1. BaIn2As2 [P63/mmc]: r²SCAN+rVV10 compression modulus 50 GPa
2. monoclinic LiMn₂F₆ [#7]: r²SCAN+U compression modulus 69 GPa
3. trigonal ScAlGaN₃ [#156]: DFT (PBEsol) compression modulus 231 GPa
4. cubic Nb₁₃Sb₃ [#202]: DFT (PBE) compression modulus 170 GPa
5. cubic Pd₂HgIn [#221]: r2SCAN meta-GGA compression modulus 130 GPa
6. trigonal IrRhPt₂ [#156]: DFT (PBEsol) compression modulus 308 GPa
7. orthorhombic CuAuS [#63]: r²SCAN+rVV10 compression modulus 71 GPa
8. LaZn [Pm-3m]: DFT (PBEsol) compression modulus 53 GPa
9. InVC2 [P63mc]: DFT (PBEsol) compression modulus 147 GPa
10. orthorhombic RuPo₂ [#58]: r²SCAN+rVV10 compression modulus 102 GPa
11. rhombohedral TlBiS₂ (thallium bismuth sulfide) [#166]: PET-OMAD-S (machine-learned potential) compression modulus 43 GPa [expt.: bulk modulus = 37.65 GPa (powder, equation of state under pressure)]
12. orthorhombic ReMnB [#62], spin-unpolarized: DFT (PBE) compression modulus 339 GPa